Calculated properties

Q: What does r2SCAN+rVV10 give for ZrTe(10$\bar{1}$1) [P$\bar{6}$m2] deposited on TiC(100) [Fm$\bar{3}$m], coincidence cell 2?
A: The shortest distance across is 2.25 Å.

Task: estimate the r2SCAN meta-GGA result for PaCu$_{2}$Sn in #194.
Answer: states at the Fermi level per eV per atom of its element (Pa 6d) 0.17, states at the Fermi level per eV per atom of its element (Pa 5f) 1.38, states at the Fermi level per eV per atom of its element (Cu 3d) 0.026, states at the Fermi level per eV per atom of its element (Sn 5s) 0.011 and states at the Fermi level per eV per atom of its element (Sn 5p) 0.064

Task: estimate the r2SCAN+rVV10 result for NaLi6Cu6 in Immm.
Answer: volume 14.4 Å³/atom

Q: What does HSE06 hybrid DFT give for ordered Mg$_{0.2}$Cd$_{0.8}$S in #82?
A: The calculated least direct gap is 2.55 eV.

Q: What does r2SCAN meta-GGA give for Ca3Pd4Ge4 in I-43m?
A: The electrons per atom (filled shells, Pd 4d) is 9.3, the band centre from the Fermi level (filled shells, Pd 4d) is -3.82 eV, the electrons per atom (filled shells, Ge 4s) is 1.6, the band centre from the Fermi level (filled shells, Ge 4s) is -8.92 eV, the electrons per atom (filled shells, Ge 4p) is 3.3 and the band centre from the Fermi level (filled shells, Ge 4p) is -2.96 eV.

Task: estimate the r2SCAN meta-GGA result for Ni$_{3}$Cu$_{4}$Zn$_{2}$ in #12.
Answer: elastic constant (C46) 2.1 GPa

Task: estimate the r2SCAN meta-GGA result for LaPO4 in P6222 (at 300 K).
Answer: median free path (heat carriers) 29 nm, median speed (heat carriers) 2.8 km/s and median lifetime (heat carriers) 8.9 ps

Q: What does r2SCAN meta-GGA give for Ca$_{4}$AgAuN in #63?
A: The colour CIELAB (L*) is 74, the colour CIELAB (a*) is -15, the colour CIELAB (b*) is 28 and the colour CIELAB (C*) is 31.

Task: estimate the r2SCAN + SOC result for Cs$_{3}$CdI$_{5}$ in #62.
Answer: valence spin splitting 0.00 meV, valence spin splitting coefficient α 0.00 eV Å, conduction spin splitting 0.00 meV and conduction spin splitting coefficient α 0.00 eV Å

Task: estimate the r2SCAN meta-GGA result for Ca$_{8}$Cu$_{3}$In$_{4}$N$_{5}$ in #71.
Answer: elastic constant (C44) 41.7 GPa, elastic constant (C55) 32.4 GPa and elastic constant (C66) 31.6 GPa

Q: What does r2SCAN+U give for ordered W$_{0.5}$Mo$_{0.5}$O$_{2}$ in #65?
A: The free path beyond which half of the heat is carried at 300 K by the Boltzmann equation in r2SCAN+U is 71.3 nm, the share of the heat-carrying phonons' scattering that is by four-phonon collisions at 300 K by the Boltzmann equation in r2SCAN+U is 3.3 % and the rise in the lattice thermal conductivity in r2SCAN+U at 300 K with one isotope of each element is 3.2 %.

Task: estimate the r2SCAN meta-GGA result for Pt$_{2}$AuZn$_{2}$ in #127.
Answer: states at the Fermi level 0.26 per eV per atom

Q: What does r2SCAN+U give for trirutile nickel(II) antimonate?
A: The rms displacement along one axis at 0 K (Ni) is 0.037 Å, the rms displacement along one axis at 0 K (Sb) is 0.028 Å and the rms displacement along one axis at 0 K (O) is 0.053 Å.

Task: estimate the HSE06 hybrid DFT result for Tl2HgSnS4 in I-42m.
Answer: calculated least direct gap 1.60 eV and calculated band gap with spin-orbit coupling 1.38 eV

Q: What does r2SCAN+D3(BJ) give for C$_{6}$H$_{6}$N$_{4}$O$_{2}$ in #2 (-2% equibiaxial strain in (100))?
A: The longest distance from N to its first shell of neighbours is 1.337 Å and the strain normal to the (100) plane is 1.674 %.

Q: What does r2SCAN+rVV10 give for NaBaB$_{11}$C in #44?
A: The shear modulus is 122 GPa and the Young's modulus is 290 GPa.

Q: What does HSE06 hybrid DFT give for Fe$_{3}$Ga$_{2}$ in #166 (remark: doubtful: the cells may be in different spin or electronic states, so their differences needn't come from the stated change)?
A: The net magnetic moment is 1.60 μB/atom.

Q: What does HSE06 hybrid DFT give for the (100) facet of lisiguangite (BiCuPtS$_{3}$) (outermost layer Bi, subsurface Cu, 3 S, Bi, 2 Pt, Cu and 3 S, from the bulk band edges)?
A: The surface ionization energy is 3.67 eV.

Task: estimate the r2SCAN+U result for Tl$_{2}$HgUI$_{6}$ in #1.
Answer: net magnetic moment 0.20 μB/atom

Task: estimate the r2SCAN+rVV10 result for GaAlTe2 in P-6m2 (at 300 K).
Answer: cubic forces at classical thermal displacements percent of harmonic 18, four phonon percent of heat carrying phonons scattering 13 and tunnelling percent of conductivity 0.00

Q: What does r2SCAN meta-GGA give for Sr$_{3}$AgAl$_{4}$ in #59?
A: The mean Bader basin volume (Sr) is 22.8 Å³, the mean Bader basin volume (Ag) is 32.4 Å³ and the mean Bader basin volume (Al) is 32.3 Å³.

Task: estimate the r2SCAN meta-GGA result for Ba$_{2}$ZnGa$_{4}$Al$_{3}$ in #115.
Answer: absorption of a small sphere in water (400 to 700 nm) 11 μm²/μm³ and absorption of a small sphere in water (700 to 1350 nm) 5.8 μm²/μm³

Q: What does r2SCAN+U give for Rb$_{2}$MgCrF$_{6}$ in #139?
A: The magnetisation is 0.33 T.

Q: What does TPSS give for Ba$_{3}$HfZr$_{2}$P$_{6}$ in #12 (remark: doubtful: it includes the strain energy of another functional's geometry)?
A: The energy of mixing from BaZrP2 and BaHfP2 in the R-3m structure is 0.302 meV/atom.

Q: What does r2SCAN+rVV10 with HSE06 band edges give for InTaO$_{4}$(110) [P2/c] on ZrO$_{2}$(110) [Fm$\bar{3}$m]?
A: The valence offset (film less substrate) is -0.57 eV and the conduction offset (film less substrate) is -0.21 eV.

Task: estimate the HSE12s result for ordered BaN$_{3}$Br$_{0.5}$Cl$_{0.5}$ in #6.
Answer: calculated smallest direct gap 5.626 eV

Task: estimate the r2SCAN meta-GGA result for NbPd$_{8}$ in #139.
Answer: volume 15.1 Å³/atom

Q: What does r2SCAN meta-GGA give for ScIr$_{2}$Al$_{2}$ in #127?
A: The log moment slope with log volume is 0.69 and the hydrostatic bulk modulus is 187 GPa.

Q: What does r2SCAN + SOC give for Li2MnI4 in I-42m?
A: The magnetic anisotropy constant is 0.25 MJ/m³ and the magnetic anisotropy energy is 0.39 meV per magnetic atom.

In the lab, PbS0.5Se0.5 (alloy, Fm-3m) shows a band gap of 0.33 eV (300 K).
Q: What does HSE06 hybrid DFT give for Pb2SSe in Cm?
A: The calculated widest gap near the Fermi level is 0.854 eV and the calculated gap between filled and empty levels is 0.854 eV.

Q: What does HSE06 hybrid DFT give for Zr$_{4}$AsSe$_{5}$ in #12 ((001) in-plane biaxial strain of +2.4%, no out-of-plane cell relaxation)?
A: The calculated band gap is 0.00 eV.

Task: estimate the rVV10 result for La$_{2}$PBr$_{2}$ in #12.
Answer: density of states within about 0.4 eV of the Fermi level 0.350 states/eV per atom